Within r2SCAN, c-O<sub>2</sub>Zr is found to have a theoretical direct gap E<sub>g</sub>^dir of 4.29 eV. In experiments on O2Zr (monoclinic, P21/c), the smallest direct gap is 5.3 eV (electron energy loss spectroscopy).

MoO<sub>7</sub>SeZn<sub>2</sub> (P2<sub>1</sub>, no. 4) was studied in revTPSS, where its theoretical direct gap E<sub>g</sub>^dir equals 3.74 eV.

HLi<sub>3</sub>O<sub>5</sub>W (Cc, no. 9) was studied in HSE06, where its theoretical direct gap E<sub>g</sub>^dir equals 4.40 eV and its theoretical E<sub>g</sub>^SOC equals 4.28 eV.

Within HSE06, CaCu<sub>2</sub>MgP<sub>2</sub> (P-3m1, no. 164) is found to have a theoretical direct gap E<sub>g</sub>^dir of 1.51 eV, a theoretical E<sub>g</sub>^SOC of 0.16 eV and a theoretical SOC-corrected minimum direct gap of 1.50 eV.

Ba<sub>4</sub>Hf<sub>2</sub>O<sub>11</sub>Sc<sub>2</sub> (C2, no. 5) was studied in HSE06, where its theoretical direct gap E<sub>g</sub>^dir equals 4.38 eV.

LiMn<sub>2</sub>O<sub>6</sub>Sn (P1, no. 1) was studied in HSE06, where its theoretical direct gap E<sub>g</sub>^dir equals 1.61 eV.

Within HSE06, Ga<sub>2</sub>MgN<sub>4</sub>Si (I-42m, no. 121) is found to have a theoretical direct gap E<sub>g</sub>^dir of 4.41 eV and a theoretical E<sub>g</sub>^SOC of 4.22 eV.

Within HSE06, LaO<sub>3</sub>V (Imma, no. 74) is found to have a theoretical direct gap E<sub>g</sub>^dir of 2.72 eV.

C<sub>20</sub>H<sub>10</sub>F<sub>10</sub> (P-1, no. 2) was studied in r2SCAN+rVV10, where its theoretical direct gap E<sub>g</sub>^dir equals 1.85 eV.

BeO<sub>5</sub>Si<sub>2</sub> (Pnma, no. 62) was studied in HSE06, where its theoretical direct gap E<sub>g</sub>^dir equals 6.77 eV.

BiI<sub>6</sub>Li<sub>3</sub> (C2, no. 5) was studied in r2SCAN+rVV10, where its theoretical direct gap E<sub>g</sub>^dir equals 3.06 eV and its theoretical E<sub>g</sub>^SOC equals 2.02 eV.

Cs2VTe3 (Cmcm) was studied in HSE06, where its theoretical direct gap E<sub>g</sub>^dir equals 0.72 eV and its theoretical E<sub>g</sub>^SOC equals 0.71 eV.

α-MnMoO<sub>4</sub> was studied in HSE06, where its theoretical direct gap E<sub>g</sub>^dir equals 3.81 eV, its theoretical E<sub>g</sub>^SOC equals 3.81 eV, its density ρ equals 4.12 g cm⁻³ and its energy relative to competing phases equals -101 meV atom⁻¹. Measurements on it find a density of 4.05 g/cm³.

Br<sub>2</sub>CaI<sub>2</sub>Rb<sub>2</sub> (I4/mmm, no. 139) was studied in HSE06, where its theoretical direct gap E<sub>g</sub>^dir equals 5.01 eV, its theoretical E<sub>g</sub>^SOC equals 4.69 eV and its theoretical SOC-corrected minimum direct gap equals 4.69 eV.

Cr<sub>2</sub>FeKO<sub>8</sub> (C2/m, no. 12) was studied in HSE06, where its theoretical direct gap E<sub>g</sub>^dir equals 3.14 eV.

Within r2SCAN+D3, Ca<sub>3</sub>LiO<sub>6</sub>Os (R-3c, no. 167) is found to have a theoretical direct gap E<sub>g</sub>^dir of 1.45 eV.

Within HSE06, Cl<sub>6</sub>CrCsY (C2, no. 5) is found to have a theoretical direct gap E<sub>g</sub>^dir of 3.44 eV.

Within r2SCAN, KLiCdO2 (C2/m) is found to have a theoretical direct gap E<sub>g</sub>^dir of 1.87 eV.

Cu<sub>3</sub>Nb<sub>2</sub>O<sub>12</sub>Ti<sub>2</sub> (C2/m, no. 12) was studied in HSE06, where its theoretical direct gap E<sub>g</sub>^dir equals 3.16 eV.

O<sub>4</sub>SiZn<sub>2</sub>-III (Pnma, no. 62) was studied in HSE06, where its theoretical direct gap E<sub>g</sub>^dir equals 4.71 eV and its theoretical E<sub>g</sub>^SOC equals 4.71 eV. Measurements on O4SiZn2 (willemite, R-3) find a band gap of 5.4 eV.

BaO<sub>7</sub>P<sub>2</sub>Pd (Pnma, no. 62) was studied in HSE06, where its theoretical direct gap E<sub>g</sub>^dir equals 2.73 eV and its theoretical E<sub>g</sub>^SOC equals 2.73 eV.

Within HSE06, AcBrF<sub>2</sub> (Cmcm, no. 63) is found to have a theoretical direct gap E<sub>g</sub>^dir of 6.14 eV, a theoretical E<sub>g</sub>^SOC of 6.08 eV and a theoretical SOC-corrected minimum direct gap of 6.10 eV.

Na<sub>5</sub>O<sub>5</sub>U (C2/m, no. 12) was studied in HSE06, where its theoretical direct gap E<sub>g</sub>^dir equals 2.91 eV.

Within HSE06, Ge<sub>3</sub>SiTe<sub>4</sub> (Pmn2<sub>1</sub>, no. 31) is found to have a theoretical direct gap E<sub>g</sub>^dir of 0.50 eV.